* Ho3DyLi4S8 (No. 166): r2SCAN volume 20.2 Å³ per atom
* Mo3Ti3Sb2 (No. 155): r2SCAN volume 16.7 Å³ per atom
* NiTmGe (No. 62): r2SCAN volume 16.9 Å³ per atom
* Nb2Hf (No. 187): SCAN volume 19.1 Å³ per atom
* Sn2Ga4Sr3 (No. 12): r2SCAN volume 27.7 Å³ per atom
* Ta2Ca2O7 (No. 12): r2SCAN volume 16.0 Å³ per atom [measured: Ta2Ca2O7 (Fd-3m): volume 12.67 Å³/atom (diffraction)]
* CaRuPd2Ga4 (R-3m): r2SCAN volume 17.4 Å³ per atom
* Ag2BeF6 (P2/c): r2SCAN volume 12.3 Å³ per atom
* Pt2TiHfSe6Te2 (No. 1): r2SCAN+D3(BJ) volume 24.3 Å³ per atom
* VSbTe4 (C2/m): r2SCAN+rVV10 volume 30.0 Å³ per atom
* PdYMg (No. 194): PBEsol volume 20.9 Å³ per atom
* NbSi3CGe3 (No. 38): PBEsol volume 15.4 Å³ per atom